* Sr2FeNbO6 (strontium iron niobate) (No. 12): r2SCAN density 5.57 g/cm³, energy above competing phases -28 meV/atom, cohesive energy 6.04 eV/atom
* LaRhAs (No. 194): PBE density 7.89 g/cm³, energy above competing phases 23 meV/atom, cohesive energy 5.43 eV/atom, states at Fermi level 1.09 per eV per atom
* Cs3Ag2AuP2 (No. 12): HSE06 theoretical least direct gap 1.93 eV, density 5.55 g/cm³, energy above competing phases -2 meV/atom
* YTe (yttrium monotelluride) (No. 194): r2SCAN+rVV10 density 6.13 g/cm³, energy above competing phases 19 meV/atom, cohesive energy 4.98 eV/atom, states at Fermi level 0.63 per eV per atom
* Bi2O2ICl (No. 99): r2SCAN+rVV10 density 7.86 g/cm³, energy above competing phases 12 meV/atom, cohesive energy 3.55 eV/atom
* RbEuCu2Se4 (No. 99): r2SCAN (remark: the magnetic order is undecided) net magnetic moment 0.83 μB per atom
* NiCu3 (No. 166): RPBE density of states within about 0.2 eV of the Fermi level 0.530 states/eV per atom, mean Fermi velocity 5.331 10⁵ m/s
* α-GeTe (R3m), at 2 GPa: AM05 theoretical band gap 0.27 eV [lab value: GeTe (R3m) at ambient pressure: optical gap = 0.8 eV (crystalline, approximate absorption edge, probably Burstein-shifted above the true gap)]
* Zr2Ni2AlSb (No. 115): PBE volume 18.5 Å³ per atom
* CaPt3P (No. 99): r2SCAN density 12.48 g/cm³, cohesive energy 5.47 eV/atom, states at Fermi level 0.50 per eV per atom
* perovskite KMgF3 (Pm-3m): PET-OMat-S (machine-learned potential) mean lattice thermal conductivity at 300 K 5.954 W/(m K), mean lattice thermal conductivity at 300 K with a single isotope of each element 6.004 W/(m K) [lab value: thermal conductivity = 10 W/(m K) (295 K)]
* matlockite-type lead bromide fluoride: HSE06+D3 volume 21.6 Å³ per atom [lab value: volume = 22.10 Å³/atom (diffraction)]